According to LDA, LaOBr [P4/nmm, No. 129] has a calculated direct band gap of 3.640 eV. Experimentally, LaOBr (P4/nmm) has a band gap of 5.35 eV (powder, diffuse reflectance).